Compound, Space group, Method, Result, experiment
cesium lithium cadmium antimonide Cs2LiCdSb2, "Ibam, no. 72", r2SCAN+rVV10, distance to the convex hull 55 meV atom⁻¹; energy of cohesion 2.23 eV per atom; electronic density of states at the Fermi level N(E_F) 0.67 per eV per atom; bare Sommerfeld coefficient 9.54 mJ/(mol K²); D_calc 4.87 g/cc; formation energy per atom including spin-orbit coupling -0.562 eV per atom, -
CaAgVO4, Pnma, DFT-r2SCAN, entropy of lattice vibrations at 50 K 21.7 J/(mol K); entropy of lattice vibrations at 100 K 58.1 J/(mol K); entropy of lattice vibrations at 200 K 123.2 J/(mol K); entropy of lattice vibrations at 298 K 173.6 J/(mol K); entropy of lattice vibrations at 600 K 279.3 J/(mol K); entropy of lattice vibrations at 1000 K 364.0 J/(mol K), -
BaSrMgTaO6, "F-43m, no. 216", DFT-r2SCAN, distance to the convex hull 89 meV atom⁻¹; energy of cohesion 6.06 eV per atom; electronic density of states at the Fermi level N(E_F) 0.41 per eV per atom; bare Sommerfeld coefficient 9.6 mJ/(mol K²); D_calc 6.56 g/cc; formation energy per atom including spin-orbit coupling -3.007 eV per atom, -
Na2PbBiBr8, P2/m, r2SCAN+rVV10, distance to the convex hull 77 meV atom⁻¹; energy of cohesion 2.71 eV per atom; electronic density of states at the Fermi level N(E_F) 0.28 per eV per atom; bare Sommerfeld coefficient 8.0 mJ/(mol K²); D_calc 4.72 g/cc; formation energy per atom including spin-orbit coupling -1.010 eV per atom, -
B31 nickel monosilicide (NiSi), -, PBEsol+DMFT, Sommerfeld coefficient γ 1.188 mJ/(mol K²), Sommerfeld coefficient = 1.73 mJ/(mol K²)
NiAs-type IrSn, "P6_3/mmc, no. 194", DFT-r2SCAN, constant-volume heat capacity at 50 K 20.2 J/(mol K); constant-volume heat capacity at 100 K 37.4 J/(mol K); constant-volume heat capacity at 200 K 46.2 J/(mol K); constant-volume heat capacity at 298 K 48.2 J/(mol K); constant-volume heat capacity at 600 K 49.4 J/(mol K); constant-volume heat capacity at 1000 K 49.8 J/(mol K), -
Ni3AgAu2In6 intermetallic, "R-3, no. 148", PBEsol+DMFT, Sommerfeld coefficient γ 15.22 mJ/(mol K²), -
HfAg2Zn3 intermetallic, "P6/mmm, no. 191", DFT-r2SCAN, distance to the convex hull 150 meV atom⁻¹; energy of cohesion 2.77 eV per atom; electronic density of states at the Fermi level N(E_F) 0.30 per eV per atom; bare Sommerfeld coefficient 4.26 mJ/(mol K²); D_calc 9.87 g/cc; formation energy per atom including spin-orbit coupling -0.013 eV per atom, -
CuAmOSe, "P4/nmm, no. 129", DFT-r2SCAN, distance to the convex hull 0.0 meV atom⁻¹; energy of cohesion 4.75 eV per atom; electronic density of states at the Fermi level N(E_F) 0.45 per eV per atom; bare Sommerfeld coefficient 4.28 mJ/(mol K²); D_calc 9.70 g/cc; formation energy per atom including spin-orbit coupling -1.903 eV per atom, -
HfAgGa2 intermetallic, "P4/mmm, no. 123", DFT-r2SCAN, distance to the convex hull 68 meV atom⁻¹; energy of cohesion 4.04 eV per atom; electronic density of states at the Fermi level N(E_F) 0.30 per eV per atom; bare Sommerfeld coefficient 2.80 mJ/(mol K²); D_calc 10.3 g/cc; formation energy per atom including spin-orbit coupling -0.306 eV per atom, -
Tl2PdAs4Se8, "P-1, no. 2", "r2SCAN+rVV10, harmonic, at constant volume", isochoric heat capacity at 298 K from r2SCAN harmonic lattice dynamics 358 J/(mol K), -
FeCo intermetallic, "P-3m1, no. 164", DFT-r2SCAN, distance to the convex hull 53 meV atom⁻¹; energy of cohesion 4.86 eV per atom; electronic density of states at the Fermi level N(E_F) 0.42 per eV per atom; bare Sommerfeld coefficient 1.98 mJ/(mol K²); D_calc 8.37 g/cc, "FeCo (wairauite, Pm-3m): density = 8.23 g/cm³ (calculated from X-ray cell)"
CaPt2Ge2, C2/m, DFT-r2SCAN, distance to the convex hull 23 meV atom⁻¹; energy of cohesion 5.06 eV per atom; electronic density of states at the Fermi level N(E_F) 0.30 per eV per atom; bare Sommerfeld coefficient 3.50 mJ/(mol K²); D_calc 10.01 g/cc; formation energy per atom including spin-orbit coupling -0.801 eV per atom, -
molybdenum silicide MoSi, "Pnma, no. 62", PBEsol+DMFT, Sommerfeld coefficient γ 1.254 mJ/(mol K²), -
Hf2NbGa2, P4/mbm, PBEsol+DMFT, Sommerfeld coefficient γ 10.975 mJ/(mol K²), -
SrPt2Al2 intermetallic, "P4/nmm, no. 129", DFT-r2SCAN, distance to the convex hull 11 meV atom⁻¹; energy of cohesion 5.13 eV per atom; electronic density of states at the Fermi level N(E_F) 0.47 per eV per atom; bare Sommerfeld coefficient 5.55 mJ/(mol K²); D_calc 8.94 g/cc; formation energy per atom including spin-orbit coupling -1.036 eV per atom, -